DFT results

Q: What does r2SCAN+rVV10 with HSE06 band edges give for Ge3N4 (10-10) [P31c] grown on InAs (110) [F-43m]?
A: The VBO (Ge3N4 relative to InAs) is -1.52 eV and the CBO (Ge3N4 relative to InAs) is 2.01 eV.

Q: What does r2SCAN+U give for LaNiO3 [I4/mcm]?
A: The EFG tensor eigenvalue V_zz for La is -10.4 ×10²¹ V/m², the quadrupole asymmetry parameter for lanthanum is 0.00, the La NQCC (absolute value) is 51.9 MHz and the highest zero-field quadrupole resonance frequency of the La nuclei is 11.1 MHz.

Task: estimate the DFT-r2SCAN result for CaPdGa4 [Cmcm].
Answer: L* (CIELAB colour) 86, a* (CIELAB colour) -1, b* (CIELAB color) 3 and C*_ab 3

Task: estimate the a dielectric-dependent hybrid with spin–orbit coupling result for the interface of β-AlGa0.75In0.25O3 with β-Ga0.75Al1.25O3, strained to β-Ga0.75Al1.25O3 (001).
Answer: CBO (β-Ga0.75Al1.25O3 relative to β-AlGa0.75In0.25O3) 0.730 eV, computed band gap of β-AlGa0.75In0.25O3 5.860 eV and computed band gap of β-Ga0.75Al1.25O3 6.701 eV

Task: estimate the r2SCAN+rVV10 result for Zr2TaTe6 [C2/m].
Answer: E_exfol 22.5 meV Å⁻², exfoliation energy 98 meV atom⁻¹, exfoliation energy from a more stable stacking 22.7 meV Å⁻², single-layer electronic density of states at the Fermi energy 0.41 per eV per atom and monolayer work function 4.75 eV

Q: What does DFT-r2SCAN give for TlDyP2Se6 [P2_1]?
A: The binding energy E_b of the Frohlich hole polaron is 26 meV and the electron polaron binding energy (Fröhlich model) is 30 meV.

In experiments on InSb2Se4Br (C2/m), the band gap is 1.35 eV (UV-vis diffuse reflectance).
Task: estimate the TASK result for InSb2Se4Br [C2/m] (at the r2SCAN+rVV10 geometry).
Answer: computed E_g^dir 1.82 eV

Task: estimate the DFT-r2SCAN result for LiHoPtSn [F-43m].
Answer: atomic volume 18.5 Å³ per atom

Task: estimate the r2SCAN with HSE06 band edges result for a missing O atom in BaSbO2Cl [Cmcm] (under the most favorable growth conditions for the defect) (remark: further charges may be stable).
Answer: formation energy for E_F in the middle of the band gap 1.67 eV

Q: What does optB86b-vdW give for Ti4SnC2Se [P-6m2]?
A: The density of states N(E) averaged over approximately E_F ± 0.2 eV is 0.456 states/eV per atom.

Task: estimate the DFT-r2SCAN result for NbCoPt6 [C2/m].
Answer: E_form -0.41 eV atom⁻¹

Q: What does DFT-r2SCAN give for Ti5C4N [I4/m]?
A: The compression modulus is 272 GPa.

Task: estimate the DFT-r2SCAN result for Ag2PbO2 [C2/c] (at 300 kelvin).
Answer: lattice thermal conductivity 2.4 W m-1 K-1, phonon thermal conductivity of the isotopically pure crystal 2.4 W m-1 K-1, lattice thermal conductivity κ_L for 100 nm grains 1.9 W m-1 K-1, phononic thermal diffusivity 1.2 mm²/s, constant-volume volumetric heat capacity ρc_v 2.07 MJ/(m³ K) and heat-capacity-weighted anharmonic phonon linewidth as a percentage of frequency 2.3

Task: estimate the DFT-HSE06 result for Al2WO6 [P-31m].
Answer: computed E_g^dir 4.36 eV, computed band gap with SOC 3.81 eV, crystal density 6.67 g/cm^3 and energy relative to the most stable decomposition products 71 meV atom⁻¹

Task: estimate the DFT-r2SCAN result for CoRhPt [I4mm].
Answer: relative change in magnetic moment per unit volumetric strain, (dM/M)/(dV/V) 0.49 and bulk modulus (K) 236 GPa

Q: What does DFT-r2SCAN give for MgFe5Rh6 [Immm]?
A: The 3d orbital population per Fe atom (occupied states) is 6.4, the normalized first moment of the occupied Fe 3d projected density of states about E_F is -4.13 eV, the 4d orbital population per Rh atom (occupied states) is 8.5 and the normalized first moment of the occupied Rh 4d projected density of states about E_F is -3.17 eV.

Task: estimate the r2SCAN+rVV10 result for Ca3Sn2S7 [P6_3] (remark: without LO-TO splitting).
Answer: highest phonon wavenumber at q = 0 (without LO–TO splitting) 383 cm^-1

Q: What does DFT-r2SCAN give for Sc2Co5B4 [Fmmm]?
A: The D(E_F) is 0.38 per eV per atom.

Task: estimate the DFT-r2SCAN result for Hf5Sn3S [P6_3/mcm].
Answer: bare intraband plasma frequency ħω_p 2.62 eV, minimum unscreened ħω_p over polarizations 2.14 eV, first (lowest) plasmon energy 17.81 eV, solar absorptance of an opaque sample 48 %, visible transmittance T_vis at a film thickness of 10 nm 25 % and width of the energy range where the principal components of Re ε differ in sign 0.00 eV

Q: What does r2SCAN+rVV10 give for KLaTe4 [P4/nbm]?
A: The m_e* in the ab plane is 0.36 m_0 and the electron effective mass along c is 8.1 m_0.

Q: What does DFT-r2SCAN give for Ba2RhTiO6 [Fm-3m]?
A: The ε_2^inter(3 eV) is 5.7 and the ε_2^inter(5 eV) is 7.9.

Q: What does DFT-PBEsol give for In2Ga3As2Sb3 [R3m] (+1% biaxial strain in the (10-10) plane)?
A: The lowest zone-center optical phonon frequency (negative if imaginary) is 28.41 cm^-1.

Task: estimate the DFT-r2SCAN result for Rh3Pt8Ge [P-3m1].
Answer: crystal density 18.08 g/cm^3, energy relative to the most stable decomposition products 55 meV atom⁻¹, cohesive energy 5.56 eV atom⁻¹ and total DOS at the Fermi energy 1.18 per eV per atom

Q: What does DFT-r2SCAN give for TaGa2Al [I-4m2]?
A: The electron-phonon interaction constant λ_el-ph is 0.12, the proportion of the total e-ph coupling strength λ carried by the three lowest-lying branches is 21 %, the critical temperature for superconductivity is 0.00 K, the T_c (anisotropic) is 0.00 K, the Sommerfeld constant γ including the electron-phonon factor (1 + λ) is 1.7 mJ/(K² mol of formula units) and the DOS at E_F summed over both spin channels is 0.16 per eV per atom.

Q: What does MACE-MPA-0 (machine-learned potential) give for MnFe6Al5 [Cmmm] (biaxially strained by -2% in the (001) plane)?
A: The atomic volume is 11.7 Å³ per atom.

Task: estimate the DFT-HSE06 result for Cu-site Cl in CuBC4N4 [P-43m] (1 of 4 replaced) (remark: doubtful).
Answer: computed widest DOS gap near the Fermi level E_F 3.622 eV and computed E_LUMO − E_HOMO 3.622 eV

Task: estimate the r2SCAN+rVV10 result for amorphous Ge18As5Te40S37 (remark: a learned potential made the glass; the alloy has partly unmixed).
Answer: average BEC of As 1.84 e, average BEC of Ge 2.76 e, average BEC of S -1.64 e and average BEC of Te 0.05 e

Task: estimate the r2SCAN+rVV10 result for In4GeTe4 [I-43m].
Answer: atomic volume 36.2 Å³ per atom

Q: What does DFT-r2SCAN give for Pt4B [R-3m]?
A: The second-order elastic constant C11 is 377 GPa, the second-order elastic constant C12 is 209 GPa, the second-order elastic constant C13 is 171 GPa, the second-order elastic constant C33 is 348 GPa, the second-order elastic constant C44 is 24.8 GPa and the second-order elastic constant C14 is -2.0 GPa.

Q: What does r2SCAN+rVV10 give for C26H37ClO6SSi [P1]?
A: The E_above_hull is 223 meV atom⁻¹, the cohesive energy is 4.58 eV atom⁻¹ and the crystal density is 1.37 g/cm^3.

Task: estimate the DFT-r2SCAN result for AgSO4·H2O [P-1].
Answer: minimum hydrogen–oxygen bond distance d_min 0.99 Å, minimum sulfur–oxygen bond distance d_min 1.46 Å and minimum silver–oxygen bond distance d_min 2.14 Å

Q: What does DFT-PBEsol give for Sc2ZnGeN4 [I-4] (biaxially strained by +1.6% in the (110) plane)?
A: The ε(0) is 12.6.